When CdIn2Se4 (space group I-42m) is calculated with HSE06, the computed band gap is 1.73 eV. Experimentally, CdIn2Se4 (P-42m) has a band gap of 1.55 eV (photocurrent spectral response in a photoelectrochemical cell).

When Cs₃Eu(AsO₄)₂ (space group P2₁/m) is calculated with r2SCAN, the site moments (Eu) is 5.96 μB.

We ran r2SCAN on Nb₄CN₂ (space group P2/m) and found that its volume is 12.1 Å³/atom.

When AuAlSe₂ (space group C2) is calculated with r2SCAN+rVV10, the energy above hull is 75 meV/atom, the cohesive energy is 3.81 eV/atom, the density is 6.55 g/cm³ and the formation energy with spin-orbit coupling is -0.556 eV/atom.